compound, space group, case, experiment, method, cell volume per atom [Å^3/atom]
RbZr2SeS3, Cmcm, -, -, r²SCAN+rVV10, 28.0
Sc3MgCo8, R3m, -, -, r2SCAN, 13.6
Li2SnPbBr6, "Pm, no. 6", -, -, r²SCAN+rVV10, 30.5
Rb2CdF2I2, "I4/mmm, no. 139", biaxially strained by -0.5% in the (001) plane, -, r2SCAN, 28.6
ordered Mg0.5Zn0.5Se, "Pna21, no. 33", -, -, r²SCAN+rVV10, 24.2
Cu2SnBr6, "R-3, no. 148", under 2 GPa pressure, -, r²SCAN+D3(BJ)-ATM, 25.1
Sc2MnAlBi, "P1, no. 1", -, -, r²SCAN+rVV10, 22.2
TiAu4, "I4/m, no. 87", -, -, PET-MAD-S 1.6 (machine-learned potential), 17.0
TaMnB3, "Cmcm, no. 63", -, -, r2SCAN, 8.9
Pt4Ni5, "I4/mmm, no. 139", biaxially strained by -0.8% in the (001) plane, -, PBEsol, 12.5
3R-TaSe2, -, -, TaSe2 (P63/mmc): volume 21.75 Å³/atom (diffraction), BEEF-vdW, 24.0
beta-ZrMo2O8, -, -, volume 13.00 Å³/atom (diffraction), r2SCAN, 13.1
LaAu6Si2, "P4/mmm, no. 123", -, -, r2SCAN, 18.7
FeIrP, "F-43m, no. 216", -, -, r2SCAN, 13.3
Ga4GeSb2Se, "I-42m, no. 121", -, -, r²SCAN+rVV10, 26.0
EuYbHg2Bi4, "I4mm, no. 107", -, -, r²SCAN+rVV10, 27.9